Crystal; Symmetry; System; Functional; Directionally averaged linear coefficient of thermal expansion (CTE) at 300 K [10⁻⁶/K]; Grüneisen coefficient at a temperature of 300 K; C_p(300 K) [J/(mol K)]; S at 298.15 K [J/(mol K)]; measured
SnSi₃; P4̄m2; -; DFT-PBEsol; 3.441; 0.513; 85.44; 102.00; -
zinc-blende beryllium sulphide (BeS); -; -; PET-OMAD-S (machine-learned potential); 5.673; 0.743; 36.38; 30.78; heat capacity = 34 J/(mol K) (298 K), standard entropy = 34 J/(mol K) (cubic)
rock-salt lithium hydride (LiH); -; at 20 gigapascals; DFT (LDA); 8.061; 0.837; 19.562; 10.910; LiH (Fm-3m) at ambient pressure: linear thermal expansion coefficient = 34.3 10⁻⁶/K (298 K), heat capacity = 27.9 J/(mol K) (298.15 K), standard entropy = 20 J/(mol K) (298.15 K)
rock-salt CsCl; Fm-3m; -; DFT-PBE; 42.40; 1.689; 52.50; 108.28; "CsCl (CsCl type, Pm-3m): linear thermal expansion coefficient = 53 10⁻⁶/K (313 K); CsCl (Pm-3m): Grüneisen parameter = 1.97 (at normal volume (V/V0 = 1)); CsCl (cubic, Pm-3m): standard entropy = 101.2 J/(mol K) (298 K); CsCl (sII): heat capacity = 52.5 J/(mol K) (298.15 K)"
rock-salt zirconium mononitride (ZrN); Fm3̄m; -; PET-OMAD-S (machine-learned potential); 6.802; 1.769; 39.70; 38.62; linear thermal expansion coefficient = 7.2 10⁻⁶/K (cubic, 293 to 1273 K), heat capacity = 39.6 J/(mol K) (rock salt), standard entropy = 38.9 J/(mol K) (298 K)
Au; Fm-3m; -; PET-OMAD-S (machine-learned potential); 16.81; 3.373; 25.78; 48.51; linear thermal expansion coefficient = 14.1 10⁻⁶/K (300 K), Grüneisen parameter = 2.944 (derived from tabulated expansion, bulk modulus, density and specific heat), heat capacity = 25 J/(mol K) (fcc, 298 K), standard entropy = 47.4 J/(mol K) (fcc, 298.15 K)
hcp Mg; P63/mmc; -; DFT-PBEsol; 23.08; 1.498; 24.51; 31.59; linear thermal expansion coefficient = 26.1 10⁻⁶/K (hcp, 293 to 373 K), Grüneisen parameter = 1.42, heat capacity = 24.9 J/(mol K) (hcp, 293 K), standard entropy = 32.68 J/(mol K) (hcp (A3), 298 K)
VFeSb; F-43m; -; DFT-PBEsol; 7.357; 1.647; 68.31; 80.61; -
Ta₂AsP; Pc; -; DFT-PBEsol; 5.506; 1.468; 90.28; 109.24; -
MgSc3B8; P6/mmm; -; DFT-PBEsol; 6.085; 1.236; 195.7; 134.6; -
B1 strontium selenide (SrSe); -; -; PET-OMAD-S (machine-learned potential); 17.98; 1.665; 49.84; 82.18; -
TiNbH₄; P4/mmm; -; DFT-PBE; 5.207; 1.174; 58.380; 63.12; -